First-principles data

| crystal | space group | functional | mean linear expansion coefficient α at room temperature [10⁻⁶/K] | average Grüneisen parameter at room temperature | Cp(300 K) [J/(mol K)] | S_298.15 [J/(mol K)] | measured |
|---|---|---|---|---|---|---|---|
| zinc blende cadmium(II) selenide (CdSe) | F-43m | r2SCAN meta-GGA | 4.473 | 0.508 | 48.24 | 85.92 | CdSe (P63mc): linear thermal expansion coefficient = 3.8 10⁻⁶/K (300 K); CdSe (wurtzite, P63mc): heat capacity = 49.6 J/(mol K) (298 K); CdSe (α, P63mc): standard entropy = 85.6 J/(mol K) (298.15 K, second-law evaluation, uncertainty 5, Knudsen effusion vapour pressure) |
| orthorhombic gallium mononitride (GaN) | Cmc2_1 | r2SCAN meta-GGA | 3.502 | 0.808 | 35.14 | 32.08 | GaN (P63mc): linear thermal expansion coefficient = 5.6 10⁻⁶/K (single crystal, substrate), standard entropy = 36.5 J/(mol K) (powder, 298 K, heat-capacity calorimetry); GaN (wurtzite, P63mc): heat capacity = 36.8 J/(mol K) (300 K) |
| 1T-platinum ditelluride (PtTe2) | - | DFT (PBEsol) | 10.02 | 1.037 | 74.04 | 121.80 | linear thermal expansion coefficient = 5.8 10⁻⁶/K (Cd(OH)2 type, powder, along a, 293 to 1143 K, high-temperature X-ray diffraction), heat capacity = 75.12 J/(mol K) (298.15 K, adiabatic calorimetry), standard entropy = 120.9 J/(mol K) (single crystal, 298 K) |
| B2 CaPd | - | PET-OMAD-S (machine-learned potential) | 18.97 | 1.770 | 49.62 | 84.08 | - |